Simulation summary

Compound  Symmetry  System  Theory  Remark  Result  expt.
Ag3O  P-31m, #162  -  CHGNet 0.3.0 (machine-learned potential)  -  V/N 16 Å³ per atom  volume 15.16 Å³/atom (diffraction)
a-(Al2O3)0.515(TiO2)0.303(SiO2)0.182  -  -  r2SCAN+rVV10  a learned potential made the glass  mass density 3.263 g/cm^3; modulus of elasticity in tension 139.425 GPa; mean cation coordination number 4.729; average nearest-neighbor bond length 1.825 Å; energy of formation ΔE_f -3.195 eV per atom  -
Ca5MgZn6  Immm, #71  -  r2SCAN  -  V/N 23 Å³ per atom  -
MgGeO3  C2/m, #12  -  HSE06  -  calculated direct band gap 4.778 eV  MgGeO3 (Pbca): optical gap 5.68 eV (polycrystal, 295 K, diffuse reflectance)
NbMo2PtSe8  P2/m, #10  -  LDA  -  calculated bandgap 0.0 eV  -
fluorite-type PtAl2  -  Cr(Al) center, site fraction 1/16  r2SCAN  -  electronic density of states near the Fermi level (within about 0.4 eV) 0.377 states/eV per atom; DOS spin polarization near E_F 0.83 %; total magnetic moment per cell 3.617 μB; highest spin moment of any atom 3.468 μB  -
Pd6InSb2  P-62m  -  r2SCAN  -  plasma frequency ω_p 3.57 eV; RMS Fermi velocity 6.79 ×10⁵ m/s; ρλ 26.9 ×10⁻¹⁶ Ω m²; smallest principal plasma frequency 3.40 eV; maximum plasma energy ħω_p 3.89 eV; product of resistivity and electron mean free path along the most favourable axis 23.2 ×10⁻¹⁶ Ω m²  -
SrZrV2O8  C2/m, #12  -  r2SCAN  -  B_0 57 GPa  -